First-principles data

strontium platinum gold antimonide SrPtAuSb2 (No. 11)
functional: DFT-r2SCAN
atomic volume: 24.4 Å3/atom

lithium iridium telluride LiIrTe2 (No. 164)
functional: DFT-PBEsol
atomic volume: 21.1 Å3/atom

Ag8CuSn3 intermetallic (No. 156)
functional: DFT-HSE06
atomic volume: 19.8 Å3/atom

Mo2Au intermetallic (No. 139), 15 GPa
functional: DFT-r2SCAN
atomic volume: 15.3 Å3/atom

Fe2C (diiron carbide) (No. 140)
functional: PET-OMat-S (machine-learned potential)
atomic volume: 8.7 Å3/atom

Pd3SbP (No. 14)
functional: DFT-r2SCAN
atomic volume: 17.2 Å3/atom

Ag3BrF3 (No. 12)
functional: DFT-r2SCAN
atomic volume: 18.2 Å3/atom

barium platinum ruthenium oxide Ba2Pt3RuO12 (No. 166)
functional: DFT-r2SCAN
atomic volume: 13.8 Å3/atom

Rh2ZnGa2 intermetallic (No. 127)
functional: DFT-r2SCAN
atomic volume: 14.6 Å3/atom

Ca2Ir4InGe3 (P-4m2)
functional: MACE-MPA-0 (machine-learned potential)
atomic volume: 19.1 Å3/atom

matlockite-type barium chloride fluoride (No. 129)
functional: DFT-r2SCAN
atomic volume: 23.4 Å3/atom
measured: volume 23.25 Å³/atom (diffraction)

Ba3Mg2In9 (Immm)
functional: DFT-r2SCAN
atomic volume: 29.2 Å3/atom

cesium rubidium thallium iodide Cs2RbTl3I6 (No. 12), (001) biaxial strain, ε = -3.6%
functional: DFT-PBEsol
atomic volume: 45.6 Å3/atom

KNaTlBi intermetallic (No. 129)
functional: DFT-r2SCAN
atomic volume: 32.5 Å3/atom

CaTiSiO5 (C2/c)
functional: DFT-r2SCAN
atomic volume: 11.5 Å3/atom
measured: volume 11.43 Å³/atom (diffraction)

samarium nickel antimonide SmNi2Sb2 (No. 139)
functional: SevenNet-0 (machine-learned potential)
remark: not the ground state
atomic volume: 20.1 Å3/atom